Computed values

In2Pd6Sb (space group No. 189) | r2SCAN | modulus of the antimony nuclear quadrupole coupling e²Qq/h: 147 MHz | highest nuclear quadrupole resonance frequency of antimony: 44.2 MHz
thulium tantalate (space group No. 13), evaluated at temperature T = 300 K | r2SCAN | 50% quantile of the κL-weighted phonon frequency distribution for a 100 nm grain size: 86 cm^-1 | 90% quantile of the κL-weighted phonon frequency distribution for a 100 nm grain size: 379 cm^-1
Cs2TlRuF6 (space group Fm-3m) | r2SCAN | site-resolved magnetic moment (Ru): 0.64 μB
AgCu4 (space group I4/m) | r2SCAN+SOC | electronic density of states near the Fermi level (within about 0.2 eV): 0.282 states/eV per atom
Zn2Ag2La, (100) thin film, ≈8-Å-thick layer with the outermost Ag substituted by Au, indices in the ordered crystal's lattice basis | HISS | electronic density of states near the Fermi level (within about 0.2 eV): 0.450 states/eV per atom
Ni2ZrMgSb2 (space group No. 122) | r2SCAN | specific heat cv at 298 K: 0.294 J/(g K)
Sb2Te2Se (space group No. 71) | LDA | softest optical mode frequency at q = 0 (negative if unstable): 28.25 cm^-1
Pd3S(111) on cubic CdS(100) | r2SCAN+rVV10 (remark: this method failed a lab check: work of separation) | W_sep: 1.65 J/m²
AlGa2RuSc3Ge2 (space group No. 38) | r2SCAN | ε′(633 nm): 12 | Im(ε) at 633 nm: 20
In2Pd3Mg3 (space group No. 71) | r2SCAN | plasma frequency ωp: 5.52 eV | root-mean-square Fermi velocity: 7.89 ×10⁵ m/s | ρ·λ: 14.8 ×10⁻¹⁶ Ω m² | smallest principal plasma frequency: 4.67 eV | maximum plasma energy ħω_p: 6.29 eV | product of resistivity and electron mean free path along the most favourable axis: 10.9 ×10⁻¹⁶ Ω m²
Bi3La4Ca2N2 (space group No. 139) | r2SCAN+rVV10 | plasma frequency ωp: 1.84 eV | root-mean-square Fermi velocity: 3.54 ×10⁵ m/s | ρ·λ: 55.6 ×10⁻¹⁶ Ω m² | smallest principal plasma frequency: 0.70 eV | maximum plasma energy ħω_p: 2.20 eV | product of resistivity and electron mean free path along the most favourable axis: 38.8 ×10⁻¹⁶ Ω m²
ZnCu14Au (space group No. 38), C_{i}× center, 48-atom supercell, referenced to the pure elements | BEEF-vdW (remark: doubtful: it includes the strain energy of another functional's geometry) | formation energy: 3.0 eV
CaScGa2 (space group Amm2) | r2SCAN | density of states at the Fermi level: 0.43 per eV per atom
Y2LaNC2 (space group No. 164), -1% equibiaxial strain in (0001) | PBEsol | softest optical mode frequency at q = 0 (negative if unstable): 107.5 cm^-1
Rh5Pt4Ga4 (space group I4/m) | r2SCAN | average Bader volume of Rh: 15.1 Å3 | average Bader volume of Pt: 17.4 Å3 | average Bader volume of Ga: 10.2 Å3
BaCuBi (space group P-6m2) | r2SCAN+rVV10 | volume: 30 Å3/atom [observed: BaCuBi (P63/mmc): volume 30.43 Å³/atom (diffraction)]
Pb8Ge7MoF48 (space group No. 2) | PBE0 (remark: the magnetic order is undecided) | maximum local magnetic moment: 1.09 μB | magnetisation μ0M: 0.02 T
Al2O3 (space group C2/m), Li migration by the interstitial mechanism, θ-phase, charge +1 | HSE06 | [0 1 0] migration barrier: 0.37 eV
orthorhombic vanadium(V) oxide (space group No. 59) | r2SCAN+rVV10 | volume: 12 Å3/atom [observed: volume 12.65 Å³/atom (diffraction)]
CoY3La (space group No. 221) | r2SCAN | small-sphere absorption in water over the 400–700 nm range: 16 μm²/μm³ | small-sphere absorption in water over the 700–1350 nm range: 6.9 μm²/μm³
C6H7BrO3 (space group No. 19), Vac_{Br} center | r2SCAN+rVV10 with HSE06 band edges | N_unpaired (q = +1): 0.00 | N_unpaired (q = 0): 1 | N_unpaired (q = -1): 0.00
tungsten monohydride (space group No. 194) | r2SCAN | reflectivity (450 nm): 49 % | reflectivity (550 nm): 47 % | reflectivity (633 nm): 47 % | reflectivity (650 nm): 47 %
AlSr3Na3As4 (space group No. 186) | r2SCAN+rVV10 | conduction-band effective mass: 0.26 mₑ
ErBi2O4I (space group P4/mmm), holes | HSE06 | S at carrier concentration 1e+18 cm⁻³ and T = 300 K: 598 μV K⁻¹ | S at carrier concentration 1e+19 cm⁻³ and T = 300 K: 400 μV K⁻¹ | S at carrier concentration 1e+20 cm⁻³ and T = 300 K: 203 μV K⁻¹ | S at carrier concentration 1e+21 cm⁻³ and T = 300 K: 48 μV K⁻¹
rock salt yttrium mononitride (space group No. 225), uniaxially strained by +1% along [001] | r2SCAN | calculated smallest direct gap: 0.972 eV [observed: unstrained YN (Fm-3m): smallest direct gap 1.45 eV (powder, optical absorption edge)]
cobalt monosulfide (space group No. 12) | r2SCAN+rVV10 | orbital-resolved DOS at EF for Co 3d (eV⁻¹ per Co atom): 0.66 | orbital-resolved DOS at EF for S 3p (eV⁻¹ per S atom): 0.18
ZrInCuSe2S (space group No. 63) | r2SCAN shifted to the HSE06 gap | refractive index na at 589 nm: 4.01 | refractive index for 589 nm light polarised parallel to the b-axis: 3.72 | refractive index for 589 nm light polarised parallel to the c-axis: 4.90
Cr4GaMnS8 (space group No. 216) | r2SCAN | elastic constant C11: 125 GPa | elastic constant C12: 64.5 GPa | elastic constant C44: 46.8 GPa
epsilon-Bi2O3 (space group Pccn), -1% uniaxial strain along [100] | r2SCAN | volume: 18 Å3/atom [observed: unstrained Bi2O3 (Pccn): volume 17.62 Å³/atom (293 K, diffraction)]
IrRhCr2 (space group No. 139) | r2SCAN + spin-orbit coupling | chromium orbital moment m_orb for S ∥ c: 0.005 μB | orbital magnetic moment of chromium with spins along the a axis: 0.023 μB
K2WOCl5 (space group I4mm) | HSEsol | volume: 25 Å3/atom
Cu7Al (space group No. 10) | BEEF-vdW | electronic density of states near the Fermi level (within about 0.2 eV): 0.285 states/eV per atom